[r²SCAN+rVV10] amorphous Hf57Ta43 oxide (remark: a learned potential made the glass; this method failed its lab check; its conductivities tend to be low): Allen-Feldman thermal conductivity at 300 K = 0.728 W/(m K), thermal diffusivity at 300 K = 0.310 mm²/s
[PBEsol] Mn1 O4 Ti1 (P2₁/c): largest spin moment on one atom = 2.544 μB
[HSE06] Br6 In2 K1 Y1 (R3): formation energy = -1.57 eV/atom
[r2SCAN] Ni1 Pd2 Sr2 (Immm): states at the Fermi level per eV per atom of its element (Sr 4d) = 0.24, states at the Fermi level per eV per atom of its element (Ni 3d) = 0.82, states at the Fermi level per eV per atom of its element (Pd 4d) = 0.16
[r2SCAN] Ni1 Pt1 Si4 Zr2 (Cmc2₁), +1.5% isotropic strain within the (001) plane: longest distance from Si to its first shell of neighbours = 3.072 Å, strain normal to the (001) plane = -1.322 %
[r2SCAN] HfCoRhCu (Pmmm): states at Fermi level with spin-orbit coupling = 0.38 per eV per atom, cohesive energy with spin-orbit coupling = 5.36 eV/atom
[r2SCAN] MgZrPt (Pnma): plasma frequency = 3.11 eV, rms Fermi velocity = 3.35 ×10⁵ m/s, resistivity times mean free path = 19.0 ×10⁻¹⁶ Ω m², lowest plasma frequency = 2.99 eV, highest plasma frequency = 3.31 eV, resistivity times mean free path along best axis = 16.8 ×10⁻¹⁶ Ω m²
[r²SCAN+rVV10] Ag1 Rb1 Sn1 Te3 (P2₁/m): states at the Fermi level per eV per atom of its element (Ag 4d) = 0.026, states at the Fermi level per eV per atom of its element (Sn 5s) = 0.10, states at the Fermi level per eV per atom of its element (Sn 5p) = 0.005, states at the Fermi level per eV per atom of its element (Te 5s) = 0.001, states at the Fermi level per eV per atom of its element (Te 5p) = 0.13
[r2SCAN] Cl2 F2 K1 Rb1 (I4mm): energy above hull = 5 meV/atom, cohesive energy = 3.00 eV/atom, density = 2.77 g/cm³
[r²SCANh] antimonselite (Sb₂Se₃): Debye temperature = 149 K [experimental value: Debye temperature 177.1 K (calorimetric, PPMS relaxation calorimetry)]
[r²SCAN with spin–orbit coupling] Al3 Fe2 Zn1 (P4/mmm): magnetic anisotropy constant = 0.25 MJ/m³, magnetic anisotropy energy = 0.059 meV per magnetic atom
[r²SCAN+D3(BJ)] Ga4Se3S (P63mc), -2.4% uniaxial strain along [1-100]: calculated smallest direct gap = 1.748 eV
[r²SCAN with spin–orbit coupling] In2 Sr1 (P6₃/mmc), conduction electrons (remark: The undoped crystal's own electrons and holes change the coefficient by 10 μV/K or more up to 10²⁰ per cm³ at 300 K, up to 10²¹ at 600 K and up to 10²¹ at 900 K, and the second set's often at heavier doping and lower temperature too. Those values hang on the overlap, and on giving electrons and holes the same relaxation time. r2SCAN can close a real gap. HSE06 gives these bands no gap): highest power factor over relaxation time (300 K) = 15 ×10¹⁰ W/(m K² s), highest power factor over relaxation time (600 K) = 44 ×10¹⁰ W/(m K² s), highest power factor over relaxation time (900 K) = 72 ×10¹⁰ W/(m K² s)
[r²SCAN+rVV10] BP (P-6m2): calculated smallest direct gap = 0.954 eV [experimental value: BP (F-43m): smallest direct gap 4.25 eV (film, photo- and electroreflectance)]
[MACE-MPA-0 (machine-learned potential)] C1 In2 Mg6 (P4/mmm): volume = 20.2 Å³/atom
[r2SCAN] Ti3Pt4Sb4 (I-42m), at 300 K: cubic forces at classical thermal displacements percent of harmonic = 15, four phonon percent of heat carrying phonons scattering = 4, tunnelling percent of conductivity = 1